Calculations on Tl$_3$In$_4$GaI$_8$ in R-3m with r2SCAN+rVV10 yield a nearest neighbours (Ga–I) of 3.36 Å, a nearest neighbours (In–I) of 3.42 Å and a nearest neighbours (Tl–I) of 3.45 Å.
Calculations on CB electrons in SrGa$_4$O$_7$ in Pmn2$_1$ with r2SCAN + SOC yield a highest power factor over relaxation time (300 K) of 2.5 ×10¹⁰ W/(m K² s), a highest power factor over relaxation time (600 K) of 6.9 ×10¹⁰ W/(m K² s) and a highest power factor over relaxation time (900 K) of 13 ×10¹⁰ W/(m K² s).
With HLE17, we obtain for the (110) surface plane of AgAt in F-43m (11.7 Å thick film) (remark: doubtful: the cells may differ in a second way, such as a distortion that only some of them made, so their differences needn't come from the stated change) a surface ionization energy of 7.21 eV.
With AMSET without the carriers' screening of phonons (r2SCAN's bands fitted to HSE06's, with spin-orbit coupling), we obtain for Hf3Ni3Sb4 in I-43d a mobility of electrons at 600 K by AMSET of 121 cm²/(V s), a peak power factor with electrons at 600 K by AMSET of 31.7 μW/(cm K²), a Seebeck coefficient with 10¹⁹ electrons per cm³ at 600 K by AMSET of -319 μV/K, a peak figure of merit with electrons at 600 K for an assumed lattice of 1.06, a mobility of electrons at 600 K by AMSET along the second-best axis of 121 cm²/(V s) and a rate at which polar phonons scatter electrons in the pure crystal at 600 K of 34.4 per ps.
With HSE06, we obtain for Li$_3$Fe$_2$TiO$_6$ in P-1 a calculated band gap of 1.74 eV.
With r²SCAN, we obtain for Y$_2$Si$_2$O$_7$ in Pnma a volume of 12.8 Å³/atom. In the lab, Y2Si2O7 (C2/m) shows a volume of 12.91 Å³/atom (100 K, diffraction).
Calculations on Sr$_3$In$_2$(SeO$_3$)$_6$ in R-3c with r2SCAN shifted to the HSE06 gap yield a refractive index at long wavelengths of 1.78, an electronic permittivity of 3.18, a refractive index at 589 nm of 1.81, a birefringence at long wavelengths of 0.109, a birefringence at 589 nm of 0.117 and a Abbe number of 39.
Calculations on W5Ag in Cmmm (-2% biaxial strain in the (001) plane) with HSE06 yield a lowest optical phonon at the zone centre (negative if imaginary) of 73.99 cm⁻¹.
With r²SCAN, we obtain for the (11-20) surface of La3AgSiS7 in P63 (ending in La over S, La and 2 S) an outer atoms move out from slab middle (La) of -0.36 Å.
Calculations on Pd2Si in I4/mmm with r²SCAN yield a bulk modulus of 176 GPa.
With r²SCAN, we obtain for CeThN$_2$Te in I4mm a distance to the next valence band of 0.00 eV.
Calculations on As$_2$SeS$_2$ in R-3m with optB86b-vdW yield a step in the vacuum level across a free layer of 0.00 eV.